SnS (tin sulfide) in P63mc, #186
functional: r2SCAN+rVV10
interband ε2 (3 eV): 8.9
interband ε2 (5 eV): 15

Co2RuNiCu3 intermetallic in Amm2, #38
functional: DFT-r2SCAN
magnetic moment: 0.8 μB per atom

Ba4Ag2Au intermetallic in C2/m, #12
functional: DFT-r2SCAN
formation energy: -0.4 eV per atom

CuC2N3 in Cmcm, #63
functional: r2SCAN+rVV10
remark: without LO-TO splitting
highest zone-center phonon: 2397 cm⁻¹
experiment: highest zone-centre phonon = 2294 cm⁻¹ (powder, Raman and infrared spectroscopy)